crystal, space group, system, theory, remark, result, measured
Fm-3m GeTe(111) on R-3 ZnGeO₃(0001), -, -, r2SCAN+rVV10, -, work of separation per unit area 0.521 J/m^2; smallest cross-interface atomic separation 2.09 Å; interface dipole potential 0.469 eV, -
F₆FeGaIn, C2, -, HSE06, -, calculated minimum vertical gap between the valence and conduction bands 3.84 eV, -
As₂P₃Sc₆Te, C2/m, -, r2SCAN, -, bulk modulus 93 GPa, -
CN₂O₃Ti₁₂, Cmm2, at 10 GPa, r2SCAN, -, lattice constant a 6.892 Å; unit-cell parameter b 6.899 Å; c 8.946 Å; mass per unit volume 5.172 g/cm3; mean nearest-neighbor separation 2.029 Å; shortest Ti–neighbor distance in the first coordination shell 2.007 Å, -
NaNbS₂, P6₃/mmc, -, r2SCAN, -, rms thermal displacement of Na atoms parallel to c at 298 K 0.096 Å; root-mean-square displacement of sodium perpendicular to the c axis at 298 K 0.112 Å; rms thermal displacement of Nb atoms parallel to c at 298 K 0.063 Å; root-mean-square displacement of niobium perpendicular to the c axis at 298 K 0.061 Å; rms thermal displacement of S atoms parallel to c at 298 K 0.071 Å; root-mean-square displacement of sulfur perpendicular to the c axis at 298 K 0.073 Å, -
Zr2Rh4Ir2B, I4/mmm, -, r2SCAN, -, shear modulus of elasticity 124 GPa; Young's modulus 320 GPa; negative ratio of transverse to axial strain 0.29; mass per unit volume 12.7 g/cm3; hydrostatic bulk modulus 256 GPa; universal anisotropic index 0.05, -
cristobalite-type boron arsenate, I-4, -, r2SCAN, -, "softest optical mode frequency at q = 0 (negative if unstable) 214.4 1/cm; directionally averaged lattice thermal conductivity κL at 300 K 40.71 W/mK; κL perpendicular to c at 300 K 41.99 W/mK; lattice thermal conductivity κL along c at 300 K 38.13 W/mK; κl,avg (300 K, no isotope scattering) 40.82 W/mK", -
Al₁₂Mg₂Ni₇, P-6, -, r2SCAN, -, nearest-neighbour bond length d(Ni–Al) 2.39 Å; nearest-neighbour bond length d(Mg–Ni) 2.78 Å, -
scandium sesquiselenide (Sc₂Se₃), Fddd, -, vdW-DF3-opt2, doubtful: it includes the strain energy of another functional's geometry, formation enthalpy -1.8 eV per atom, -
Cl₈NaRbTl₂, I-4, -, r2SCAN + SOC, -, spin-splitting energy ΔE (VB) 0.00 meV; CB spin splitting 0.00 meV, -
O₆PdSr₃Zn, R-3c, -, r2SCAN, -, low-frequency dielectric constant 13, -
SmZn12, I4/mmm, -, r2SCAN, -, rms thermal displacement of Sm atoms parallel to c at 298 K 0.079 Å; root-mean-square displacement of samarium perpendicular to the c axis at 298 K 0.069 Å; rms thermal displacement of Zn atoms parallel to c at 298 K 0.117 Å; root-mean-square displacement of zinc perpendicular to the c axis at 298 K 0.096 Å, -
As₂CaNi₂, I4/mmm, -, r2SCAN, -, size of the Ni NMR quadrupolar coupling CQ 6.21 MHz; frequency of the uppermost Ni NQR line 3.11 MHz; principal component of the electric field gradient at the arsenic site 14.8 ×10²¹ V/m²; quadrupole asymmetry parameter for arsenic 0.00; size of the As NMR quadrupolar coupling CQ 111 MHz; frequency of the uppermost As NQR line 55.5 MHz, -
Br₆CsKOs, C2, -, r2SCAN+rVV10, -, Os spin moment magnitude (with SOC) 1.14 Bohr magnetons, -
AsDySe, Pnma, -, r2SCAN, -, g(EF) 0.005 per eV per atom, -
As₂CuMgO₇, P2₁/c, -, r2SCAN, -, electron effective mass along b 7.4 m0; me* at 9° from [10−1] 37 m0, -
YGa3N4, R3m, -, r2SCAN, -, softest optical mode frequency at q = 0 (negative if unstable) 42.48 1/cm, -
amorphous Si₀.₃₃₃₃O₀.₆₆₆₇, -, "Mg interstitial defect, mean over sites", HSE06, this method failed its lab check; a learned potential made the glass; HSE06 spreads holes too much in silica, trap level Et − Ev (+2/+1) 4.23 eV; trap depth Ec − Et (+2/+1) 3.26 eV; trap level Et − Ev (+1/0) 4.76 eV; trap depth Ec − Et (+1/0) 2.73 eV, -
tetragonal tricadmium diphosphide, -, -, OFR2, -, atomic volume 23 Å³/atom, Cd3P2 (Pn-3m): volume = 22.25 Å³/atom (diffraction)
CaMn2Al10, Cmcm, -, r2SCAN, -, highest spin moment in any atom-centred sphere 2.59 Bohr magnetons; energy of the lowest competing magnetic order relative to the lowest altermagnetic order -66 meV per magnetic atom, -
C₂NaO₂, P2₁/c, -, r2SCAN, -, √⟨u_a²⟩ of O at 298 K 0.140 Å; b-axis RMS displacement of O at 298 K 0.135 Å; rms thermal displacement of O atoms parallel to c at 298 K 0.124 Å, -
Ag₂CuSe₄Sn, I-4, "Co incorporated on the Cu sublattice, 1 in 4", r2SCAN+rVV10, -, D(E) averaged from about 0.4 eV below to about 0.4 eV above EF 0.471 states/eV per atom; spin polarisation near the Fermi level 2.98 %; total spin moment per cell 2.838 Bohr magnetons; highest spin magnetic moment among all atomic sites 2.337 Bohr magnetons, -
Pr2Pd2O5, P42/m, -, HSE06, 4f levels left out, calculated minimum vertical gap between the valence and conduction bands 2.98 eV, -
MgCd2O3, Cmc21, -, r2SCAN + SOC, "The undoped crystal's own electrons and holes change the coefficient by 10 μV/K or more up to 10¹⁸ per cm³ at 900 K, and the second set's often at heavier doping and lower temperature too. Those values hang on the gap, and on giving electrons and holes the same relaxation time. r2SCAN usually makes a gap too narrow. HSE06 gives these bands a gap of 2.27 eV", ratio of a-axis electrical conductivity to relaxation time at 900 K without doping 0.0046 ×10¹⁸ per Ω m s; intrinsic σ/τ along b at 900 K 0.0046 ×10¹⁸ per Ω m s; relaxation-time-normalized electrical conductivity of the undoped crystal parallel to the c axis at 900 K 0.0043 ×10¹⁸ per Ω m s, -